Computed values

Within r2SCAN+U, Mg6 Mn1 Ni1 O8 [P4/mmm, tetragonal] is found to have a shear modulus of 118 GPa, a Young's modulus of 288 GPa, a Poisson ratio of 0.22, a density of 4.22 g/cm³, a hydrostatic bulk modulus of 169 GPa and a universal anisotropy index of 0.09. O6 Ta1 V2 [P1, triclinic] was studied in r2SCAN+U, where its shear modulus equals 76 GPa and its Young's modulus equals 195 GPa. Within r2SCAN, Cu3 Ga2 Ir1 O6 [C2/m, monoclinic] is found to have a shear modulus of 58 GPa and a Young's modulus of 157 GPa. Within r2SCAN+U, SrTi4O8 [C2/m] is found to have a shear modulus of 53.1 GPa, a Young's modulus of 133 GPa, a Poisson ratio of 0.25, a density of 3.64 g/cm³, a hydrostatic bulk modulus of 81.0 GPa and a universal anisotropy index of 2.8. Within r2SCAN, RhIrB [P21/m] is found to have a shear modulus of 102 GPa, a Young's modulus of 271 GPa, a Poisson ratio of 0.33, a density of 14.4 g/cm³, a hydrostatic bulk modulus of 251 GPa and a universal anisotropy index of 1.4. Within r2SCAN, CaNiGa [P4/nmm] is found to have a shear modulus of 28.5 GPa, a Young's modulus of 72.5 GPa, a Poisson ratio of 0.27, a density of 4.70 g/cm³, a hydrostatic bulk modulus of 52.4 GPa and a universal anisotropy index of 0.45. BaGaF5 [P212121] was studied in r2SCAN+rVV10, where its shear modulus equals 29 GPa and its Young's modulus equals 74 GPa. Au1 Sn1 [Pnma, orthorhombic] was studied in r2SCAN, where its shear modulus equals 20.7 GPa, its Young's modulus equals 57.1 GPa, its Poisson ratio equals 0.38, its density equals 11.9 g/cm³, its hydrostatic bulk modulus equals 75.1 GPa and its universal anisotropy index equals 1.3. Experiment gives Au1 Sn1 (NiAs type, P63/mmc) a density of 11.6 g/cm³. Experiment gives Au1 Sn1 (δ, P63/mmc) a Young's modulus of 87 GPa (bulk specimen, nanoindentation) and a Poisson's ratio of 0.3 (bulk specimen, resonance). Within r2SCAN, Na6Cd9TiSn2O18 [C2] is found to have a shear modulus of 53 GPa and a Young's modulus of 138 GPa. Within r2SCAN, Mn1 Rh1 Ru1 Sn1 [F-43m, cubic] is found to have a shear modulus of 90.5 GPa, a Young's modulus of 235 GPa, a Poisson ratio of 0.30, a density of 10.3 g/cm³, a hydrostatic bulk modulus of 194 GPa and a universal anisotropy index of 0.54. Within r2SCAN, Al9 Ba1 Cu2 [I41/amd, tetragonal] is found to have a shear modulus of 36.5 GPa, a Young's modulus of 94.7 GPa, a Poisson ratio of 0.30, a density of 4.00 g/cm³, a hydrostatic bulk modulus of 76.8 GPa and a universal anisotropy index of 0.20. Within r2SCAN, MgGa2S4 [I-4] is found to have a shear modulus of 24.0 GPa, a Young's modulus of 61.0 GPa, a Poisson ratio of 0.27, a density of 3.12 g/cm³, a hydrostatic bulk modulus of 43.9 GPa and a universal anisotropy index of 1.3. Within r2SCAN, thorianite (ThO2) is found to have a shear modulus of 93.9 GPa and a Young's modulus of 244 GPa. Experimentally, ThO2 (Fm-3m) has a shear modulus of 96.9 GPa (fluorite, 298 K, extrapolated to zero porosity) and a Young's modulus of 240 GPa (ceramic, 99.5% pure, not fully dense (9.25 g/cm3)). Within r2SCAN, rhombohedral BaTiO3 is found to have a shear modulus of 51.6 GPa, a Young's modulus of 135 GPa, a Poisson ratio of 0.30, a density of 5.94 g/cm³, a hydrostatic bulk modulus of 114 GPa and a universal anisotropy index of 8.8. In the lab, it shows a bulk modulus of 124 GPa (rhombohedral perovskite, 175 K, high-pressure neutron powder diffraction). In the lab, BaTiO3 (P4mm) shows a Young's modulus of 110 GPa (298 K, poled ceramic). In the lab, BaTiO3 (phase not stated) shows a density of 6.017 g/cm³ (annealed commercial powder, X-ray diffraction). In the lab, BaTiO3 (tetragonal, P4mm) shows a shear modulus of 67 GPa (polycrystal, 293 K, isotropic average from single-crystal data) and a Poisson's ratio of 0.332 (293 K, polycrystal average from single-crystal data). Nb3PdCu [I4mm] was studied in r2SCAN, where its shear modulus equals 65.5 GPa, its Young's modulus equals 176 GPa, its Poisson ratio equals 0.34, its density equals 9.20 g/cm³, its hydrostatic bulk modulus equals 183 GPa and its universal anisotropy index equals 0.16. Ni9CuSi2 [P4/mmm] was studied in r2SCAN, where its shear modulus equals 100 GPa, its Young's modulus equals 262 GPa, its Poisson ratio equals 0.31, its density equals 8.52 g/cm³, its hydrostatic bulk modulus equals 226 GPa and its universal anisotropy index equals 0.90. C12H22Br2MgN10O6 [P-1, triclinic] was studied in r2SCAN+rVV10, where its shear modulus equals 5.7 GPa, its Young's modulus equals 15.4 GPa, its Poisson ratio equals 0.35, its density equals 1.81 g/cm³, its hydrostatic bulk modulus equals 14.5 GPa and its universal anisotropy index equals 13. Er1 Ru2 Si2 [I4/mmm, tetragonal] was studied in r2SCAN, where its shear modulus equals 86.1 GPa, its Young's modulus equals 220 GPa, its Poisson ratio equals 0.28, its density equals 8.68 g/cm³, its hydrostatic bulk modulus equals 166 GPa and its universal anisotropy index equals 0.23. Within r2SCAN+rVV10, Ag1 Al2 In2 Li3 S10 Zn2 [P1, triclinic] is found to have a shear modulus of 22 GPa and a Young's modulus of 58 GPa. Within r2SCAN, Au1 Bi1 O2 [P21/m, monoclinic] is found to have a shear modulus of 21 GPa and a Young's modulus of 57 GPa. C1 Tl1 Zr2 [P63/mmc, hexagonal] was studied in r2SCAN, where its shear modulus equals 82 GPa and its Young's modulus equals 203 GPa. Ga2 La3 Ni2 [Pbcm, orthorhombic] was studied in r2SCAN, where its shear modulus equals 27.3 GPa, its Young's modulus equals 72.0 GPa, its Poisson ratio equals 0.32, its density equals 7.14 g/cm³, its hydrostatic bulk modulus equals 65.6 GPa and its universal anisotropy index equals 0.16. Within r2SCAN, Ag1 K3 [Fm-3m, cubic] is found to have a shear modulus of 1.6 GPa, a Young's modulus of 4.5 GPa, a Poisson ratio of 0.39, a density of 2.10 g/cm³, a hydrostatic bulk modulus of 6.9 GPa and a universal anisotropy index of 1.1. Hf2 Sb2 Ti3 [C2/m, monoclinic] was studied in r2SCAN, where its shear modulus equals 58.3 GPa, its Young's modulus equals 148 GPa, its Poisson ratio equals 0.27, its density equals 8.70 g/cm³, its hydrostatic bulk modulus equals 107 GPa and its universal anisotropy index equals 0.91. Within r2SCAN, As1 C1 Th2 [R-3m, rhombohedral] is found to have a shear modulus of 67 GPa and a Young's modulus of 171 GPa. Ir1 Rh1 Sc2 [Fm-3m, cubic] was studied in r2SCAN, where its shear modulus equals 68.9 GPa, its Young's modulus equals 182 GPa, its Poisson ratio equals 0.32, its density equals 9.66 g/cm³, its hydrostatic bulk modulus equals 166 GPa and its universal anisotropy index equals 0.02. Within r2SCAN+rVV10, hexagonal Rb3Sb [P63/mmc] is found to have a shear modulus of 6.0 GPa, a Young's modulus of 15.4 GPa, a Poisson ratio of 0.29, a density of 3.28 g/cm³, a hydrostatic bulk modulus of 12.0 GPa and a universal anisotropy index of 0.90. As measured, Rb3Sb (cubic) has a density of 3.64 g/cm³ (X-ray density). Within PBEsol, Ga1 O6 Sc3 [Ia-3, cubic] is found to have a shear modulus of 78 GPa and a Young's modulus of 204 GPa. Within r2SCAN, La5 Sb3 [P63/mcm, hexagonal] is found to have a shear modulus of 30 GPa and a Young's modulus of 76 GPa. La3Ni2Ir7 [R-3m] was studied in r2SCAN, where its shear modulus equals 63.2 GPa, its Young's modulus equals 171 GPa, its Poisson ratio equals 0.35, its density equals 14.7 g/cm³, its hydrostatic bulk modulus equals 196 GPa and its universal anisotropy index equals 0.46. Co3 Ga1 V2 [Cmmm, orthorhombic] was studied in r2SCAN, where its shear modulus equals 109 GPa, its Young's modulus equals 275 GPa, its Poisson ratio equals 0.27, its density equals 8.04 g/cm³, its hydrostatic bulk modulus equals 195 GPa and its universal anisotropy index equals 0.40. Within r2SCAN, K2MnF6 [Fm-3m] is found to have a shear modulus of 12 GPa and a Young's modulus of 30 GPa.